Simulation summary

crystal; symmetry; functional; result; lab value
rhombohedral C12H18S6; R-3, rhombohedral; r²SCAN+rVV10 shifted to the HSE06 gap; "ordinary refractive index at 589 nm 2.00; RI at 589 nm (along c) 1.89"; -
trigonal Cu2ScAlO4; P-3m1, trigonal; r²SCAN shifted to the HSE06 gap; "ordinary refractive index at 589 nm 2.35; RI at 589 nm (along c) 2.11"; -
triclinic Er2Zn(SO4)2(TeO3)2; P-1, triclinic; r²SCAN shifted to the HSE06 gap; "RI at 589 nm (30° from the c axis) 1.79; n (λ = 589 nm, E at 53° to b) 1.85; 589 nm refractive index along an indicatrix axis inclined at 19° to a 1.88"; -
Na4CdU3N8; R-3m; r²SCAN shifted to the HSE06 gap + SOC; "ordinary refractive index at 589 nm 3.15; RI at 589 nm (along c) 2.32"; -
triclinic sodium dimolybdate (Na2Mo2O7); P-1, triclinic; r²SCAN shifted to the HSE06 gap; "RI at 589 nm (28° from the c axis) 1.77; index of refraction at 589 nm for light polarized almost perpendicular to the ac-plane 1.86; 589 nm refractive index along an indicatrix axis inclined at 18° to a 1.88"; -
Rb2Tm2PuS6; C2/m; r²SCAN+rVV10 shifted to the HSE06 gap; "RI at 589 nm (close to the ab-plane normal) 2.08; 589 nm refractive index along an indicatrix axis inclined at 36° to a 2.34; n (λ = 589 nm, E at 36° to b) 2.40"; -
ZrI4; C2/c; r²SCAN shifted to the HSE06 gap + SOC; "RI at 589 nm (close to the ab-plane normal) 2.61; n (E ∥ b, λ = 589 nm) 2.70; 589 nm refractive index along an indicatrix axis inclined at 9° to a 2.71"; -
rhombohedral Li4CuAl3O8; R-3m, rhombohedral; r²SCAN shifted to the HSE06 gap; "ordinary refractive index at 589 nm 2.15; RI at 589 nm (along c) 1.86"; -
monoclinic RbZnPS4; P21/m, monoclinic; r²SCAN+rVV10 shifted to the HSE06 gap; "n (E ∥ b, λ = 589 nm) 2.06; refractive index n for 589 nm light polarised normal to (001) 2.07; index of refraction along a at a wavelength of 589 nm 2.24"; -
LiInMo2O8; C2/c; r²SCAN shifted to the HSE06 gap; "n (E ∥ b, λ = 589 nm) 2.26; 589 nm refractive index along an indicatrix axis inclined at 16° to a 2.31; RI at 589 nm (14° from the c axis) 2.35"; -
rhombohedral PbGa2Sb2O7; R32, rhombohedral; r²SCAN shifted to the HSE06 gap + SOC; "ordinary refractive index at 589 nm 2.08; RI at 589 nm (along c) 2.01"; -
tetragonal Cr2PaSbO8; I-4m2, tetragonal; r²SCAN+U shifted to the HSE06 gap; "ordinary refractive index at 589 nm 2.67; RI at 589 nm (along c) 3.04"; -
triclinic C15H11NO4; P-1, triclinic; r²SCAN+rVV10 shifted to the HSE06 gap; "n (λ = 589 nm, E at 40° to b) 1.63; 589 nm refractive index along an indicatrix axis inclined at 37° to a 1.94; RI at 589 nm (11° from the c axis) 1.99"; -
AgCuSe; Cm; r²SCAN+rVV10 shifted to the HSE06 gap; "n (E ∥ b, λ = 589 nm) 3.49; refractive index at 589 nm nearly normal to the bc plane 3.82; RI at 589 nm (4° from the c axis) 4.32"; -
BiVO4; C2; r²SCAN shifted to the HSE06 gap; "n (E ∥ b, λ = 589 nm) 2.11; RI at 589 nm (4° from the c axis) 2.13; refractive index at 589 nm nearly normal to the bc plane 2.33"; BiVO4 (phase not stated): refractive index = 2.45 (at 670 nm, mean index)
orthorhombic CuIrSiS4; Imma, orthorhombic; r²SCAN shifted to the HSE06 gap; "index of refraction along a at a wavelength of 589 nm 3.47; n (E ∥ b, λ = 589 nm) 3.45; RI at 589 nm (along c) 3.42"; -
C22H30FeO4; P-1; r²SCAN+rVV10 shifted to the HSE06 gap; "n (λ = 589 nm, E at 46° to b) 1.63; 589 nm refractive index along an indicatrix axis inclined at 48° to a 1.64; RI at 589 nm (14° from the c axis) 1.72"; -
triclinic K2VS3; P-1, triclinic; r²SCAN+rVV10 shifted to the HSE06 gap; "589 nm refractive index along an indicatrix axis inclined at 9° to a 2.13; index of refraction at 589 nm for light polarized almost perpendicular to the ac-plane 2.34; RI at 589 nm (28° from the c axis) 2.68"; -
monoclinic YbBiCl6; C2, monoclinic; r²SCAN+rVV10 shifted to the HSE06 gap; "589 nm refractive index along an indicatrix axis inclined at 55° to a 1.85; n (E ∥ b, λ = 589 nm) 1.88; RI at 589 nm (34° from the c axis) 1.92"; -
C4H15N5O5S; P-1; r²SCAN+rVV10 shifted to the HSE06 gap; "RI at 589 nm (34° from the c axis) 1.54; 589 nm refractive index along an indicatrix axis inclined at 54° to a 1.63; n (λ = 589 nm, E at 36° to b) 1.68"; -
monoclinic Hg3ZrS2Cl6; P21/c, monoclinic; r²SCAN+rVV10 shifted to the HSE06 gap; "refractive index at 589 nm nearly normal to the bc plane 2.14; RI at 589 nm (9° from the c axis) 2.26; n (E ∥ b, λ = 589 nm) 2.28"; -
monoclinic MnHCO3; P21/c, monoclinic; r²SCAN+U+rVV10 shifted to the HSE06 gap; "589 nm refractive index along an indicatrix axis inclined at 11° to a 1.65; n (E ∥ b, λ = 589 nm) 1.73; RI at 589 nm (40° from the c axis) 1.83"; -
monoclinic Li4TiOsO6; C2, monoclinic; r²SCAN shifted to the HSE06 gap; "RI at 589 nm (36° from the c axis) 2.15; 589 nm refractive index along an indicatrix axis inclined at 20° to a 2.44; n (λ = 589 nm, E at 11° to b) 2.65"; -
monoclinic Ac(OH)Br2; P21/m, monoclinic; r²SCAN+rVV10 shifted to the HSE06 gap; "589 nm refractive index along an indicatrix axis inclined at 48° to a 1.93; n (E ∥ b, λ = 589 nm) 1.94; RI at 589 nm (31° from the c axis) 1.95"; -
orthorhombic BaHo2CoO5; Pnma, orthorhombic; r²SCAN+U shifted to the HSE06 gap; "index of refraction along a at a wavelength of 589 nm 2.08; n (E ∥ b, λ = 589 nm) 2.04; RI at 589 nm (along c) 2.06"; -
monoclinic Ba2CaAg2S4; C2/m, monoclinic; r²SCAN+rVV10 shifted to the HSE06 gap; "n (E ∥ b, λ = 589 nm) 2.50; refractive index at 589 nm nearly normal to the bc plane 2.51; RI at 589 nm (5° from the c axis) 2.56"; -
rhombohedral K2Zr3OF12; R-3m, rhombohedral; r²SCAN shifted to the HSE06 gap; "ordinary refractive index at 589 nm 1.58; RI at 589 nm (along c) 1.59"; -
tetragonal CePmO2Te; I4mm, tetragonal; r²SCAN shifted to the HSE06 gap; "ordinary refractive index at 589 nm 2.45; RI at 589 nm (along c) 2.32"; -
monoclinic PdSe2Cl2; C2/m, monoclinic; r²SCAN+rVV10 shifted to the HSE06 gap; "n (E ∥ b, λ = 589 nm) 2.81; RI at 589 nm (7° from the c axis) 3.03; refractive index at 589 nm nearly normal to the bc plane 3.34"; -
tetragonal KTbCu2F8; I422, tetragonal; r²SCAN shifted to the HSE06 gap; "ordinary refractive index at 589 nm 1.48; RI at 589 nm (along c) 1.50"; -
monoclinic Rb2PmBiS4; P2/m, monoclinic; r²SCAN+rVV10 shifted to the HSE06 gap; "RI at 589 nm (close to the ab-plane normal) 2.44; 589 nm refractive index along an indicatrix axis inclined at 4° to a 2.68; n (E ∥ b, λ = 589 nm) 2.70"; -
orthorhombic lead chlorofluoride (PbClF); Pnma, orthorhombic; r²SCAN shifted to the HSE06 gap; "index of refraction along a at a wavelength of 589 nm 2.10; n (E ∥ b, λ = 589 nm) 2.11; RI at 589 nm (along c) 2.08"; PbClF (P4/nmm): refractive index = 2.145 (at 589 nm, in the basal plane), refractive index = 2.006 (at 589 nm, along c)